DFT results

HSE gives Lu₂GeTe₄ [Fd3̄m, No. 227] a calculated energy gap of 1.17 eV. r²SCAN gives VTi₂Si₆ [Cmcm, No. 63] a magnetization M of 0.00 μ_B/atom. PBE+D3(BJ) gives a 2D slab of 4Hb-TaSe₂ (N = 2 layers) (remark: doubtful) a cleavage energy Ecl of 0.65 J/m^2. HSE gives Cd₂CaAs₂ [P3̄m1, No. 164] a calculated energy gap of 0.96 eV. PBE+D3(BJ) gives a sheet of InGaSSe [Cm] (2 layers) a cleavage energy Ecl of 0.30 J/m^2. MS2 predicts that GaAs has an atomic volume of 23.0 A^3/atom. Experiment gives it a volume of 22.59 Å³/atom (diffraction). PET-OMAD-S (machine-learned potential) gives Sb-site Si in B₂SbAs [P4̄m2, No. 115] (site fraction 1/8) a substitution energy E_sub of -0.61 eV. PET-OMAD-S (machine-learned potential) gives TlSr [Pm3̄m, No. 221] a G_VRH of 10.96 GPa, a VRH Young's modulus of 28.96 GPa, a C11 of 31.26 GPa, a C12 of 24.80 GPa, a C44 of 23.24 GPa and a νH of 0.321.